First-principles data

Within r²SCAN, AgZn2Al6 in C2/c is found to have a real part of the dielectric function at 633 nm of -48 and an ε″(633 nm) of 25.
Within PBEsol+DMFT, the (100) surface of BaMnIrAs2 in I-4m2 (7.9 Å film) (remark: not the ground state) is found to have a largest long-lived d-shell local moment in the paramagnetic state of 3.592 μB and a highest instantaneous on-site magnetic moment of the d electrons of 3.726 μB.
Within PBEsol, Ti2Zr4N3 in Cm (remark: without LO-TO splitting) is found to have a maximum zone-center phonon frequency (no LO-TO splitting) of 552 1/cm.
Within r²SCANh, Cu16Cd7PtSi8Te8S24 in Cm is found to have an atomic volume of 20.9 Å3/atom.
Pd6Cu2Sb in C2/m was studied in r²SCAN, where its maximum ρλ over the transport axes equals 14.3 ×10⁻¹⁶ Ω m².
Within r²SCAN, Mg4AgAu15 in P4/mmm is found to have a maximum ρλ over the transport axes of 11.0 ×10⁻¹⁶ Ω m².
Within r²SCAN, HfZrSi2 in P21/m is found to have a bare plasma frequency ωpl of 2.89 eV, a Fermi-surface rms average of vF of 5.22 ×10⁵ m/s, a ρ0λ product of 31.9 ×10⁻¹⁶ Ω m², a plasma frequency along the direction where it is lowest of 2.83 eV, a ħω_p (max) of 2.95 eV and a best-axis ρλ of 29.5 ×10⁻¹⁶ Ω m².
The 119Sn Mössbauer parameters of ScInSn2 in P4/mmm was studied in r²SCAN, where its tin isomer shift referenced to SnO2 or CaSnO3 equals 2.43 mm/s, its quadrupole splitting ΔEQ of Sn equals -1.33 mm/s, its electric field gradient (EFG) Vzz at tin nuclei equals 15.8 ×10²¹ V/m² and its tin electric field gradient (EFG) asymmetry parameter equals 0.31.
V6MnFe in P4/mmm was studied in r²SCAN with spin–orbit coupling, where its magnetocrystalline anisotropy constant equals 0.0076 MJ/m³, its anisotropy energy E_ani equals 0.0006 meV per magnetic atom and its spin magnetization equals 0.25 T.
Ba4Sr3MgGe4 in Pm was studied in MGGAC, where its average electron effective mass equals 0.29 m₀.
Within r²SCAN50, γ-Ge3N4 (biaxially strained by -1.6% in the (110) plane) is found to have a threshold energy for strong absorption (10 per micrometer) of 7.667 eV, a reflectance (589 nm) of 13.08 %, a n(589 nm) of 2.133, an extinction coefficient at 589 nm of 0.000, a n(193 nm) of 2.433 and an extinction coefficient at 193 nm of 0.001. Measurements on unstrained Ge3N4 (Fd-3m) find a refractive index of 2.4 (Brillouin scattering combined with laser ultrasonics).
Bi2OSe2 in P4/nmm was studied in HSE06 with spin–orbit coupling, where its hole DOS effective mass equals 1.1 m₀ and its effective DOS Nv (T = 300 K) equals 3e+19 cm^-3.
CuSO4 in P-1 was studied in r²SCAN+U, where its Néel temperature equals 15 K, its TMF equals 31 K, its Curie–Weiss temperature equals -22 K, its energy span of the magnon dispersion equals 20 meV, its maximum spin wave speed c_max equals 12 km s⁻¹ and its lowest magnon velocity equals 1.7 km s⁻¹. When CuSO4 (CuSO4 type, Pnma) is measured, the Néel temperature is 35 K. When CuSO4 (Pnma) is measured, the Curie-Weiss temperature is -72 K (magnetic susceptibility).
Y3SiTe2 in Immm was studied in r²SCAN+rVV10, where its Fermi-level DOS projected onto Y 4d orbitals (per eV per Y atom) equals 0.55, its Fermi-level DOS projected onto Si 3p orbitals (per eV per Si atom) equals 0.10, its Fermi-level DOS projected onto Te 5s orbitals (per eV per Te atom) equals 0.003 and its Fermi-level DOS projected onto Te 5p orbitals (per eV per Te atom) equals 0.065.
Within r²SCAN, Ca2Pd3AuSb4 in P-4m2 is found to have a Pd 4d PDOS per atom integrated over occupied states of 9.4, a barycentre of the filled part of the Pd 4d band referenced to the Fermi energy of -3.40 eV, an Au 5d PDOS per atom integrated over occupied states of 9.7, a barycentre of the filled part of the Au 5d band referenced to the Fermi energy of -5.09 eV, a Sb 5s PDOS per atom integrated over occupied states of 1.7 and a barycentre of the filled part of the Sb 5s band referenced to the Fermi energy of -9.72 eV.
Within r²SCAN+U, BeMn3O4 in Pmn21 is found to have a formation enthalpy of -2.20 eV per atom.
C in an interstitial position (C_{i}) in C-type Dy2O3 was studied in r²SCAN with HSE06 band edges, where its emission linewidth at room temperature for hole capture by the +1 charge state equals 0.79 eV.
Electron carriers in Y2P4O13 in C2221 was studied in r²SCAN with spin–orbit coupling, where its thermopower S with 1e+18 carriers/cm³ at 900 K equals -563 μV/K, its thermopower S with 1e+19 carriers/cm³ at 900 K equals -366 μV/K, its thermopower S with 1e+20 carriers/cm³ at 900 K equals -178 μV/K and its thermopower S with 1e+21 carriers/cm³ at 900 K equals -40 μV/K.
Within PBEsol, FeCo2Ni in P2/m is found to have a calculated bandgap of 0.00 eV.
CuC2N3 in Cmcm (biaxially strained by +2% in the (010) plane) was studied in HISS, where its calculated minimum direct band gap equals 4.647 eV.
Within r²SCAN+U, NiTiF6 in Fm-3m is found to have a net magnetic moment μ of 0.00 μ_B/atom.
CsSmSiS4 in P212121 (at a temperature of 600 K) was studied in r²SCAN+rVV10, where its lattice contribution to the thermal conductivity parallel to a equals 0.54 W/m·K, its lattice thermal conductivity κl in the b direction equals 0.81 W/m·K and its LTC along the c-axis equals 0.32 W/m·K.
Within r²SCAN+U, ZnNi4O8 in R-3m is found to have a net magnetic moment μ of 0.00 μ_B/atom.
Within r²SCAN+U, CaCo3O(PO4)3 in P21/m is found to have an E_above_hull of 36 meV per atom and a density of 3.69 g/cm3.
Within BLYP, Hf2Ti2In in Pmmm (1 + 1 superlattice) (remark: doubtful: it includes the strain energy of another functional's geometry) is found to have a formation enthalpy of 0.02 eV per atom.
NH6AsO4 in I-42d was studied in r²SCANh, where its calculated bandgap equals 6.07 eV.
SrLaBiZrO6 in R3 was studied in vdW-DF-cx (remark: doubtful: it includes the strain energy of another functional's geometry), where its formation enthalpy equals -2.97 eV per atom.
Within r²SCAN with spin–orbit coupling, AgCuHgGeSe4 in I-4 (remark: The undoped crystal's own electrons and holes change the coefficient by 10 μV/K or more up to 10¹⁹ per cm³ at 300 K, up to 10²⁰ at 600 K and up to 10²⁰ at 900 K, and the second set's often at heavier doping and lower temperature too. Those values, of which some even have their sign reversed, hang on the gap, and on giving electrons and holes the same relaxation time. r2SCAN can close a real gap) is found to have an intrinsic a-axis conductivity normalised by the relaxation time τ at room temperature of 0.68 ×10¹⁸ per Ω m s, an intrinsic a-axis conductivity normalised by the relaxation time τ at 600 K of 1.9 ×10¹⁸ per Ω m s, an intrinsic a-axis conductivity normalised by the relaxation time τ at 900 K of 4.2 ×10¹⁸ per Ω m s, an intrinsic c-axis conductivity normalised by the relaxation time τ at room temperature of 0.68 ×10¹⁸ per Ω m s, an intrinsic c-axis conductivity normalised by the relaxation time τ at 600 K of 2.0 ×10¹⁸ per Ω m s and an intrinsic c-axis conductivity normalised by the relaxation time τ at 900 K of 3.9 ×10¹⁸ per Ω m s.
Within r²SCAN with spin–orbit coupling, holes in the valence band of SrBiO2I in Cmcm is found to have a thermopower S with 1e+18 carriers/cm³ at 600 K of 747 μV/K, a thermopower S with 1e+19 carriers/cm³ at 600 K of 549 μV/K, a thermopower S with 1e+20 carriers/cm³ at 600 K of 352 μV/K and a thermopower S with 1e+21 carriers/cm³ at 600 K of 167 μV/K.
Within r²SCAN, SmSF(100) in P4/nmm (SmSF-terminated, with SmSF beneath) is found to have a Δz of surface Sm (positive away from the slab center) of -0.06 Å, a Δz of surface S (positive away from the slab center) of 0.05 Å and a Δz of surface F (positive away from the slab center) of 0.94 Å.
Ni7Ge in Fm-3m was studied in PBEsol, where its room-temperature resistivity equals 9.3 μΩ cm.
Within r²SCAN+rVV10, the Ti2AlN (0001) [P63/mmc]/Ge (111) [Fd-3m] interface (remark: this method failed a lab check: work of separation) is found to have a work of separation W_sep of 3.29 J m-2.